First-principles data

According to optB88-vdW, B20 FeGe has a v$_L$ of 5.52 km s⁻¹, a transverse speed of sound of 3.02 km s⁻¹ and a Debye temperature of 429 K. In experiments on it, the Debye temperature is 390 K (cubic B20, single crystal, calorimetric, low-temperature specific heat). According to rev-vdW-DF2, cubic Nd$_2$Zr$_2$O$_7$ (Fd$\bar{3}$m, No. 227) has a v$_L$ of 6.75 km s⁻¹, a transverse speed of sound of 3.78 km s⁻¹ and a Debye temperature of 520 K. In the lab, it shows a Debye temperature of 514 K (pyrochlore, powder, calorimetric, heat capacity).